Calculated properties

Compound  Symmetry  System  Method  Remark  Result  experiment
hexagonal La3TiBi5  P63/mcm  -  r²SCAN+rVV10  -  shear modulus 32.1 GPa; Young's modulus 81.6 GPa; Poisson ratio 0.27; density 9.43 g/cm³; hydrostatic bulk modulus 59.8 GPa; universal anisotropy index 0.09  -
MgCdC2N4  R-3m  on the lattice of MgZnC2N4  mBEEF  -  computed band gap 3.72 eV  -
tetragonal Mn2FeGe  P4/mmm  -  DFT (r2SCAN)  metallic, and in good metals electrons carry most of the heat  bulk over shear modulus 1.79; longitudinal sound speed 5.00 km/s; transverse sound speed 2.83 km/s; mean sound speed 3.14 km/s; Debye temperature 397 K; minimum lattice thermal conductivity 1.1 W/(m K)  -
trigonal Ba3Sc2ZrO9  P-3m1  (11-20) in-plane biaxial strain of +4.5%, no out-of-plane cell relaxation  MACE-MPA-0 (machine-learned potential)  -  lowest optical phonon at the zone centre (negative if imaginary) 48.06 cm⁻¹  -
cubic LiMgPdSn  F-43m  -  DFT (r2SCAN)  -  density 6.317 g/cm³; mean distance to the nearest neighbour 2.797 Å; lattice constant a 6.460 Å; mean distance from the Pd site to its 8 nearest neighbours 2.797 Å  a = 6.412 Å (powder X-ray diffraction)
tetragonal Hf2ZrNi4Bi2Sb2  I-42m  -  DFT (r2SCAN)  -  electron density of states mass 2.0 m_e; effective density of conduction states at 300 K 7.2e+19 per cm³; distance to the next conduction band 0.00 eV; hole mass 0.99 m_e; hole density of states mass 1.6 m_e; effective density of valence states at 300 K 4.9e+19 per cm³  -
monoclinic BaPuCl5  C2/c  -  r²SCAN+U  -  other spins edge below the valence band top 1.59 eV; other spins edge above the conduction band bottom 1.65 eV  -
tetradymite-type Bi2Te2Se  R-3m  F on Te's site, in the growth that favours it most  r²SCAN+rVV10 with HSE06 band edges  further charges may be stable  formation energy with Fermi level at valence band top (charge +1) 0.39 eV; formation energy with Fermi level at valence band top (charge 0) 1.10 eV  -
monoclinic Ca3Cr2Si4O14  C2/c  -  r²SCAN+U  -  gap slope with pressure 31.7 meV/GPa; computed gap slope with log volume -3.44 eV; computed least direct gap slope with log volume -3.48 eV; log moment slope with log volume 0.09; hydrostatic bulk modulus 109 GPa  -
(103)-oriented tetragonal Na2Ti2Sb2O surface  I4/mmm  top layer Sb, then Na  DFT (r2SCAN)  -  work function 3.38 eV  -
tetragonal Nb3Si2  P4/mbm  -  DFT (r2SCAN)  metallic, and in good metals electrons carry most of the heat  electronic thermal conductivity by Wiedemann Franz at 300 K 16 W/(m K); bulk over shear modulus 1.67; longitudinal sound speed 7.23 km/s; transverse sound speed 4.17 km/s; mean sound speed 4.63 km/s; Debye temperature 549 K; minimum lattice thermal conductivity 1.4 W/(m K)  -
amorphous Zr0.3333O0.6667  -  H interstitial, mean value for the sites sampled  hybrid DFT (HSE06)  this method failed its lab check; a learned potential made the glass  transition level above valence band (+1/-1) 3.87 eV; transition level below conduction band (+1/-1) 1.33 eV  -
magnesium silicide (111)/barium trisulfide (101) junction  -  -  r²SCAN+rVV10  -  work of separation 0.990 J/m²; shortest distance across 2.23 Å; interface dipole -0.146 eV  -
monoclinic Ta2O5  C2/m  -  DFT (r2SCAN)  -  electron effective mass 0.48 m_e  -
Sc2SI2  R-3m  -  r²SCAN+rVV10  -  states at Fermi level with spin-orbit coupling 0.28 per eV per atom  -
rhombohedral Ga5P4As  R3m  -  DFT-PBEsol  doubtful  static dielectric constant 13.2  -